Simulation summary

Al1 C1 Ti1 W1 (P-6m2) | DFT (PBEsol) | elastic constant C33: 321.0 GPa | elastic constant C44: 138.3 GPa | Poisson's ratio (Voigt–Reuss–Hill average): 0.223 | longitudinal wave velocity of the polycrystalline aggregate: 6.474 km s⁻¹ | aggregate shear-wave velocity VS: 3.865 km s⁻¹ | θD^el: 538.9 K
Ta3Ru2Al (P4/mmm) | DFT (PBEsol) | elastic constant C33: 262.6 GPa | elastic constant C44: 85.54 GPa | ħω_p (directional average): 3.987 eV | ab-plane unscreened plasma frequency: 4.620 eV | unscreened plasma frequency along c: 2.234 eV | product of resistivity and electron mean free path, averaged over directions: 12.70 10⁻¹⁶ Ω m²
B1 Ga1 P1 Sb1 (P3m1), -1.5% uniaxial strain parallel to [0001] | DFT (PBEsol) | elastic constant C33: 253.9 GPa | elastic constant C44: 47.55 GPa | total energy per atom referenced to zero strain: 3.426 meV/atom | Poisson's ratio (Voigt–Reuss–Hill average): 0.224 | longitudinal wave velocity of the polycrystalline aggregate: 5.981 km s⁻¹ | aggregate shear-wave velocity VS: 3.566 km s⁻¹
NaLiCo2O4 (R-3m), 1 + 1 superlattice | DFT (PBEsol) | elastic constant C33: 227.5 GPa | elastic constant C44: 66.21 GPa | Poisson's ratio (Voigt–Reuss–Hill average): 0.256 | longitudinal wave velocity of the polycrystalline aggregate: 7.355 km s⁻¹ | aggregate shear-wave velocity VS: 4.214 km s⁻¹ | θD^el: 680.1 K
lanthanum tribromide (P6_3/m), in the LaCl3 lattice | DFT (PBE) | elastic constant C33: 90.17 GPa | elastic constant C44: 38.18 GPa | Poisson's ratio (Voigt–Reuss–Hill average): 0.334 | longitudinal wave velocity of the polycrystalline aggregate: 3.879 km s⁻¹ | aggregate shear-wave velocity VS: 1.935 km s⁻¹ | θD^el: 214.3 K
As1 B1 Ga1 Sb1 (R3m), +0.8% (0001) biaxial strain | DFT (PBEsol) | elastic constant C33: 186.7 GPa | elastic constant C44: 48.97 GPa | total energy per atom referenced to zero strain: 1.308 meV/atom | average in-plane normal stress (+ tensile, − compressive): 1.512 GPa | Poisson's ratio (Voigt–Reuss–Hill average): 0.207 | longitudinal wave velocity of the polycrystalline aggregate: 5.253 km s⁻¹
Al1 In1 O3 (R3m), -2.4% (0001) biaxial strain | DFT (PBEsol) | elastic constant C33: 353.0 GPa | elastic constant C44: 105.3 GPa | total energy per atom referenced to zero strain: 15.61 meV/atom | average in-plane normal stress (+ tensile, − compressive): -9.629 GPa | Poisson's ratio (Voigt–Reuss–Hill average): 0.318 | longitudinal wave velocity of the polycrystalline aggregate: 7.604 km s⁻¹
Cu6 Ir1 Rh1 (P-6m2) | DFT (PBEsol) | elastic constant C33: 340.7 GPa | elastic constant C44: 45.09 GPa | Poisson's ratio (Voigt–Reuss–Hill average): 0.410 | longitudinal wave velocity of the polycrystalline aggregate: 4.677 km s⁻¹ | aggregate shear-wave velocity VS: 1.829 km s⁻¹ | θD^el: 269.2 K
GaBP2 (R3m), +1% biaxial strain in the (0001) plane | PBE+D3(BJ) | elastic constant C33: 273.6 GPa | elastic constant C44: 73.06 GPa | total energy per atom referenced to zero strain: 2.264 meV/atom | average in-plane normal stress (+ tensile, − compressive): 2.314 GPa | Poisson's ratio (Voigt–Reuss–Hill average): 0.192
IrCuAl2 (P4/mmm) | DFT (PBEsol) | elastic constant C33: 217.1 GPa | elastic constant C44: 118.2 GPa | ħω_p (directional average): 5.620 eV | ab-plane unscreened plasma frequency: 5.086 eV | unscreened plasma frequency along c: 6.559 eV | product of resistivity and electron mean free path, averaged over directions: 12.72 10⁻¹⁶ Ω m²
ZrHfNb2N4 (P-6m2) | DFT (PBEsol) | elastic constant C33: 599.4 GPa | elastic constant C44: 148.9 GPa | Poisson's ratio (Voigt–Reuss–Hill average): 0.259 | longitudinal wave velocity of the polycrystalline aggregate: 7.427 km s⁻¹ | aggregate shear-wave velocity VS: 4.236 km s⁻¹ | θD^el: 630.7 K
La1 Os2 Si2 (I4/mmm) | DFT (PBEsol) | elastic constant C33: 209.6 GPa | elastic constant C44: 86.66 GPa | Poisson's ratio (Voigt–Reuss–Hill average): 0.268 | longitudinal wave velocity of the polycrystalline aggregate: 4.915 km s⁻¹ | aggregate shear-wave velocity VS: 2.769 km s⁻¹ | θD^el: 353.2 K
Co6 Ta1 Ti1 (P-6m2) | r2SCAN meta-GGA | elastic constant C33: 486.3 GPa | elastic constant C44: 115.3 GPa | Poisson's ratio (Voigt–Reuss–Hill average): 0.286 | longitudinal wave velocity of the polycrystalline aggregate: 6.321 km s⁻¹ | aggregate shear-wave velocity VS: 3.459 km s⁻¹ | θD^el: 510.0 K
wurtzite gallium monophosphide | DFT (PBEsol) | elastic constant C33: 188.5 GPa | elastic constant C44: 42.74 GPa | Poisson's ratio (Voigt–Reuss–Hill average): 0.242 | Vickers hardness (empirical model): 7.937 GPa | longitudinal wave velocity of the polycrystalline aggregate: 6.090 km s⁻¹ | aggregate shear-wave velocity VS: 3.553 km s⁻¹; vs experiment: GaP (F-43m): Poisson's ratio 0.31 (single crystal), longitudinal speed of sound 6.33 km/s, transverse speed of sound 3.75 km/s; GaP (sphalerite, F-43m): Knoop hardness 945 kgf/mm² (25 g load)
AgCuAl3 (P3m1) | DFT (PBEsol) | elastic constant C33: 186.1 GPa | elastic constant C44: 28.38 GPa | ħω_p (directional average): 6.010 eV | ab-plane unscreened plasma frequency: 6.178 eV | unscreened plasma frequency along c: 5.661 eV | product of resistivity and electron mean free path, averaged over directions: 13.00 10⁻¹⁶ Ω m²
Ge1 Si1 (P3m1) | DFT (PBEsol) | elastic constant C33: 173.6 GPa | elastic constant C44: 51.07 GPa | Poisson's ratio (Voigt–Reuss–Hill average): 0.215 | Vickers hardness (empirical model): 8.631 GPa | longitudinal wave velocity of the polycrystalline aggregate: 6.326 km s⁻¹ | aggregate shear-wave velocity VS: 3.812 km s⁻¹
Bi2 O6 Sr1 (P-31m) | DFT (PBEsol) | elastic constant C33: 80.65 GPa | elastic constant C44: 35.53 GPa | Poisson's ratio (Voigt–Reuss–Hill average): 0.304 | longitudinal wave velocity of the polycrystalline aggregate: 4.291 km s⁻¹ | aggregate shear-wave velocity VS: 2.275 km s⁻¹ | θD^el: 300.3 K
stishovite (silicon(IV) oxide) (P4_2/mnm) | DFT (PBEsol) | elastic constant C33: 715.5 GPa | elastic constant C44: 239.4 GPa | highest Γ-point phonon frequency of the simulation cell: 926.4 1/cm | Poisson's ratio (Voigt–Reuss–Hill average): 0.210 | longitudinal wave velocity of the polycrystalline aggregate: 11.63 km s⁻¹ | aggregate shear-wave velocity VS: 7.043 km s⁻¹; vs experiment: C33 762 GPa (single crystal, Brillouin scattering), C44 252 GPa (stishovite (rutile structure), 298 K), Poisson's ratio 0.217 (stishovite, 298 K, isotropic aggregate average from single-crystal elastic constants), longitudinal speed of sound 11.9 km/s (stishovite), transverse speed of sound 7.174 km/s (polycrystal, ultrasonic)
In1 P1 S4 (I-4) | DFT (PBEsol) | elastic constant C33: 32.84 GPa | elastic constant C44: 18.86 GPa | Poisson's ratio (Voigt–Reuss–Hill average): 0.250 | longitudinal wave velocity of the polycrystalline aggregate: 3.451 km s⁻¹ | aggregate shear-wave velocity VS: 1.993 km s⁻¹ | θD^el: 228.9 K; vs experiment: C33 40.7 GPa (Brillouin scattering), C44 22.8 GPa (Brillouin scattering)
HfTaNb2N4 (P-6m2) | DFT (PBEsol) | elastic constant C33: 653.4 GPa | elastic constant C44: 183.1 GPa | Poisson's ratio (Voigt–Reuss–Hill average): 0.244 | longitudinal wave velocity of the polycrystalline aggregate: 7.147 km s⁻¹ | aggregate shear-wave velocity VS: 4.156 km s⁻¹ | θD^el: 624.0 K
2H-stannic sulfide (P-3m1), -0.5% (0001) biaxial strain | PBE+D3(BJ) | elastic constant C33: 30.45 GPa | elastic constant C44: 10.83 GPa | total energy per atom referenced to zero strain: 0.567 meV/atom | average in-plane normal stress (+ tensile, − compressive): -0.766 GPa | Poisson's ratio (Voigt–Reuss–Hill average): 0.238; vs experiment: unstrained SnS2 (2H (also labelled 1T), trigonal berndtite, P-3m1): C33 39 GPa (single crystal, 295 K, rho*v_L^2 from time-domain Brillouin scattering velocity)
cristobalite-like boron orthophosphate | DFT (PBEsol) | elastic constant C33: 160.1 GPa | elastic constant C44: 62.06 GPa | Poisson's ratio (Voigt–Reuss–Hill average): 0.111 | longitudinal wave velocity of the polycrystalline aggregate: 7.041 km s⁻¹ | aggregate shear-wave velocity VS: 4.659 km s⁻¹ | θD^el: 689.8 K
3R-copper(I) aluminate, under 6 GPa pressure | DFT (PBEsol) | elastic constant C33: 644.4 GPa | elastic constant C44: 34.70 GPa | Poisson's ratio (Voigt–Reuss–Hill average): 0.321 | longitudinal wave velocity of the polycrystalline aggregate: 7.768 km s⁻¹ | aggregate shear-wave velocity VS: 3.988 km s⁻¹ | θD^el: 625.4 K
As1 K1 Zn1 (P6_3/mmc) | DFT (PBEsol) | elastic constant C33: 42.16 GPa | elastic constant C44: 15.38 GPa | Poisson's ratio (Voigt–Reuss–Hill average): 0.214 | longitudinal wave velocity of the polycrystalline aggregate: 4.227 km s⁻¹ | aggregate shear-wave velocity VS: 2.549 km s⁻¹ | θD^el: 283.8 K